Calculated properties

r2SCAN predicts that TbBO$_3$ [Ama2] has a cell volume per atom of 11.9 Å3/atom.
PET-OMat-S (machine-learned potential) predicts that Ti$_6$Ta$_2$Mo [P-3] has a cell volume per atom of 17.2 Å3/atom.
PET-OMAD-S (machine-learned potential) predicts that TiGe [P213] has a cell volume per atom of 15.8 Å3/atom.
r2SCAN+rVV10 gives USn$_2$Cl$_8$ [C2/m] a cell volume per atom of 30.2 Å3/atom.
PBEsol predicts that LiBaSb [P4/nmm] has a cell volume per atom of 29.9 Å3/atom. Measurements on LiBaSb (P63/mmc) find a volume of 31.22 Å³/atom (293 K, diffraction).
WC gives CuAl [Cmme] a cell volume per atom of 13.1 Å3/atom. In experiments on CuAl (C2/m), the volume is 14.03 Å³/atom (diffraction).
Stillinger-Weber (force field) gives ordered Hg$_{0.75}$Zn$_{0.25}$Te [Pc] a cell volume per atom of 32.3 Å3/atom.
PBEsol predicts that ordered Cd$_{0.75}$Zn$_{0.25}$S$_{0.25}$Se$_{0.75}$ [Amm2] has a cell volume per atom of 25.8 Å3/atom.
PBEsol predicts that B33 ZrPd has a cell volume per atom of 18.5 Å3/atom.
r2SCAN+rVV10 gives Ba$_2$TiS$_4$ [P2$_1$/c] a cell volume per atom of 27.5 Å3/atom. Measurements on Ba2TiS4 (Pnma) find a volume of 27.27 Å³/atom (diffraction).
r2SCAN gives Y$_4$Zr$_2$Sn$_3$N$_3$ [C2/c] a cell volume per atom of 19.5 Å3/atom.
r2SCAN gives CaMg$_2$P$_2$ [P-3m1] a cell volume per atom of 21.5 Å3/atom.
HSE06 gives Cs$_2$AuF [Cmcm] a cell volume per atom of 36.0 Å3/atom.
r2SCAN gives BiGa$_2$RuO$_8$ [Cmmm] a cell volume per atom of 11.0 Å3/atom.
r2SCAN gives BaB2O4 [R3c] a cell volume per atom of 13.8 Å3/atom. In the lab, it shows a volume of 13.85 Å³/atom (173 K, diffraction).
r2SCAN+rVV10 predicts that C$_9$H$_8$N$_{12}$O$_8$ [P-1] has a cell volume per atom of 10.1 Å3/atom.
r2SCAN+rVV10 gives SiSeBr [P2/m] a cell volume per atom of 28.7 Å3/atom.
HSE06+D3 predicts that BiCdO$_2$I [Pnma] has a cell volume per atom of 22.5 Å3/atom.
r2SCAN gives Ta3Nb5Au2 [Amm2] a cell volume per atom of 17.8 Å3/atom.
r2SCAN+rVV10 predicts that RbCuThS$_3$ [Cmcm] has a cell volume per atom of 25.7 Å3/atom.
r2SCAN gives TiPt$_2$Al$_5$ [I4/mmm] (uniaxial strain ε = -1.2% along [100]) a cell volume per atom of 15.0 Å3/atom.
r2SCAN gives Ti$_8$ZnSb$_2$ [C2/m] a cell volume per atom of 17.6 Å3/atom.
r2SCAN+U gives YMnGaO$_5$ [Pbam] a cell volume per atom of 10.9 Å3/atom.
r2SCAN predicts that Nb$_3$Fe$_8$Al [R3m] has a cell volume per atom of 13.3 Å3/atom.
vdW-DF-cx gives Ga$_3$BN$_2$P$_2$ [P3m1] a cell volume per atom of 13.9 Å3/atom.
r2SCAN+rVV10 predicts that Ba2AsTe5 [Cm] has a cell volume per atom of 36.5 Å3/atom.
SG4 gives ordered Mg$_{0.2}$Hg$_{0.8}$Se$_{0.4}$Te$_{0.6}$ [I-4m2] a cell volume per atom of 32.0 Å3/atom.
r2SCAN predicts that Ba$_2$SrCu$_3$O$_6$ [C2/m] has a cell volume per atom of 14.5 Å3/atom.
r2SCAN+SOC gives La$_2$ScGa$_2$ [Immm] a cell volume per atom of 27.2 Å3/atom.
r2SCAN gives Na2CuMgF6 [P21/c] a cell volume per atom of 11.3 Å3/atom.
PBEsol gives rock-salt TiC [Fm-3m] (-1% uniaxial strain along [111]) a cell volume per atom of 9.8 Å3/atom. As measured, unstrained TiC (Fm-3m) has a volume of 10.13 Å³/atom (diffraction).
SCAN gives neighborite (NaMgF$_3$) a cell volume per atom of 10.9 Å3/atom. In the lab, it shows a volume of 11.27 Å³/atom (275 K, diffraction).